SevenNet-l3i5 (machine-learned potential) run on rock-salt USb finished: V/N = 29.8 Å3/atom [measured: volume = 29.66 Å³/atom (diffraction)]
GGA-PBEsol run on MoTi3 [No. 139] finished: V/N = 16.0 Å3/atom
r²SCAN run on tetragonal BaO2 [I4/mmm], -0.75% uniaxial strain along [001] finished: V/N = 16.5 Å3/atom [measured: unstrained BaO2 (I4/mmm): volume = 16.52 Å³/atom (diffraction)]
HSE06 run on Co2Ni6O9 [No. 162] finished: V/N = 9.2 Å3/atom
vdW-DF3-opt2 run on ThS2 [No. 129] finished: V/N = 22.6 Å3/atom [measured: ThS2 (Pnma): volume = 22.25 Å³/atom (diffraction)]
LDA run on PuSi [No. 216] (remark: not the ground state) finished: V/N = 30.2 Å3/atom [measured: PuSi (Pnma): volume = 21.85 Å³/atom (diffraction)]
GGA-PBEsol run on Co8Nb3Ti [No. 156] finished: V/N = 12.1 Å3/atom
r²SCAN run on InS2H [No. 31] finished: V/N = 18.4 Å3/atom
r²SCAN run on W8Nb [No. 139] finished: V/N = 16.2 Å3/atom
r²SCAN run on Zn2Ru3Si [No. 10] finished: V/N = 13.0 Å3/atom
vdW-DF-cx run on Hg3MgS4 [No. 156] finished: V/N = 24.8 Å3/atom
SCAN+rVV10 run on Sn2CuAg [No. 123] finished: V/N = 19.7 Å3/atom
r²SCAN run on SnAlV6 [No. 200] finished: V/N = 15.1 Å3/atom
SevenNet-l3i5 (machine-learned potential) run on SnGa2MgN4 [No. 25], -1.2% uniaxial strain along [010] finished: V/N = 13.0 Å3/atom
r²SCAN run on GaIn11Ba [No. 12] finished: V/N = 27.5 Å3/atom
r²SCAN run on SrNa5Cl7 [No. 63] finished: V/N = 23.5 Å3/atom